DFT results

formula & space group & system & functional & remark & result & measured \\
\hline
KCaPd2H4 & P4/mmm & - & phonons alone in r2SCAN, at 300 K & - & electron λ$_{mfp}$ (300 K, r2SCAN) 30.0 nm & - \\
ErOs$_{2}$ & #227 & - & DFT (r2SCAN) & - & ΔE$_{f}$ -0.35 eV atom⁻¹ & - \\
Ta3TeSe5 & P3m1 & - & r2SCAN+rVV10, from the Fermi surface & - & mean intraband plasma frequency 4.18 eV & - \\
MoReRh$_{2}$ & #123 & - & linear response in PBEsol & - & dimensionless e-ph coupling constant 0.65 & - \\
thortveitite-type yttrium pyrosilicate & - & - & DFT (PBEsol) & doubtful & mean linear expansion coefficient α at 300 K 1.079 ppm/°C & linear thermal expansion coefficient 4.73 10⁻⁶/K (powder, 298.15 to 1773.15 K, high-temperature X-ray diffraction) \\
Sm$_{3}$BiO$_{7}$ & #38 & - & DFT (r2SCAN) & without LO-TO splitting & top zone-centre optical mode 730 cm-1 & - \\
PdBe & #198 & - & DFT (r2SCAN) & - & theoretical energy gap 0.00 eV & - \\
LiBiCl$_{2}$Br$_{2}$ & #65 & nanosheet, N = 2 layers & r2SCAN+rVV10 & - & theoretical energy gap 3.21 eV & - \\
In$_{3}$GaSb$_{4}$ & #215 & - & DFT (PBEsol) & - & atomic volume 33.1 Å³ per atom & - \\
ScMgIr2 & Fm-3m & - & DFT (r2SCAN) & - & room-temperature resistivity 3.5 micro-ohm cm & - \\
L10 CoPt & - & without spin polarization & DFT (PBE) & - & DOS within ~0.4 eV of E$_{F}$ 2.182 states/eV per atom & - \\
ScAlN2 & P-4m2 & -1.6% biaxial strain in the (001) plane & PET-MAD-S 1.6+D3(BJ) (machine-learned potential) & - & strain energy 3.897 meV/atom; mean in-plane stress σ$_{∥}$ (positive = tensile) -3.292 GPa & - \\
ScNbIn$_{2}$ & #123 & - & DFT (r2SCAN) & - & atomic volume 20.6 Å³ per atom & - \\
BaHgO$_{2}$ & #166 & - & DFT (r2SCAN) & - & static dielectric constant 7.9 & - \\
BaSn$_{5}$ & #191 & keeping the BaAu$_{5}$ lattice & DFT (r2SCAN) & - & DOS within ~0.2 eV of E$_{F}$ 0.465 states/eV per atom & - \\
BaPd2Sb2 & I4/mmm & - & r2SCAN+rVV10 & - & ρ 8.02 g/cm3; decomposition energy (negative if stable) 12 meV/atom; cohesive energy 4.20 eV atom⁻¹; DOS at the Fermi level 0.39 per eV per atom & - \\